1. Na5(CN2)3 (Im-3m): r2SCAN formation energy -0.4 eV per atom
2. RuSi4P4 (P1, #1): r2SCAN formation energy -0.4 eV per atom
3. PoSe2 (C2/m): r²SCAN+D3(BJ) formation energy -0.1 eV per atom
4. Mg2BO3F (Pnma, #62): r2SCAN formation energy -3.1 eV per atom
5. Bi3Hg4Rb (P4/mmm, #123): r2SCAN formation energy -0.1 eV per atom
6. CoNi3 (R-3m): PBEsol formation energy 0.0 eV per atom
7. CuNi (Fd-3m, #227): r2SCAN formation energy 0.1 eV per atom
8. PbRb4P2 (R-3m, #166): LDA formation energy -0.2 eV per atom
9. GaAl3GeAs2Se (Cm, #8): MACE-MPA-0+D3(BJ) (machine-learned potential) formation energy -0.3 eV per atom
10. TaCuGe (I4/mmm, #139): r²SCAN+SOC formation energy -0.2 eV per atom
11. In3Ag2Ni6Pd (P3m1, #156): PET-OMat-S (machine-learned potential) formation energy 0.1 eV per atom
12. L12 Pt3Sn (Pm-3m): PBEsol formation energy -0.4 eV per atom [expt.: formation enthalpy -200 kJ/mol (at 298 K, by direct calorimetry)]
13. TaPtS2Te2 (P3m1, #156): LDA (remark: doubtful: it includes the strain energy of another functional's geometry) formation energy -0.5 eV per atom
14. TlAg8Se (Cmcm, #63): r²SCAN+rVV10 formation energy -0.1 eV per atom
15. Ge2ClF3 (P213, #198): r2SCAN formation energy -1.8 eV per atom
16. wurtzite-stannite CdCu2GeS4 (Pmn21, #31): revPBE+D3 formation energy -0.4 eV per atom
17. Zr3InN5 (Cmcm, #63): r2SCAN formation energy -1.3 eV per atom
18. Cr2CoPt8 (C2/m): r2SCAN formation energy -0.2 eV per atom
19. Ta6Ca4O19 (I23, #197): r2SCAN formation energy -3.2 eV per atom
20. WMo5Nb6 (Imm2, #44): PET-MAD-S 1.6 (machine-learned potential) formation energy 0.0 eV per atom
21. Li2PbGeS4 (I-42m): RPBE formation energy -0.8 eV per atom
22. Ag5F8 (C2/m, #12): r2SCAN formation energy -1.2 eV per atom
23. Nb2BaN4 (Cc, #9): r2SCAN formation energy -1.2 eV per atom
24. BiCd2PS6 (Cmc21, #36): PBEsol formation energy -0.3 eV per atom
25. SrNa4Ge2Se6 (C2, #5): r²SCAN+rVV10 formation energy -1.2 eV per atom
26. ordered Sn0.5Ge0.5C5 (P3m1, #156): r2SCAN formation energy 0.9 eV per atom
27. Cu2LaSrO4 (Pmma, #51): HSE06 formation energy -2.0 eV per atom
28. NbPd2Ag (P4/mmm): r2SCAN formation energy -0.2 eV per atom
29. Al3W6Nb2Ta (Immm, #71): HSE06 (remark: doubtful: it relaxed to a cell whose proportions differ from the given one's by over 8%) formation energy 0.2 eV per atom
30. C9H12Cl2NO4P (P-1, #2): r²SCAN+rVV10 formation energy -0.5 eV per atom
31. Cu2NbTiSi4 (P4mm, #99): r2SCAN formation energy -0.5 eV per atom
32. TlBaUS4 (I4mm): r²SCAN+rVV10 formation energy -1.6 eV per atom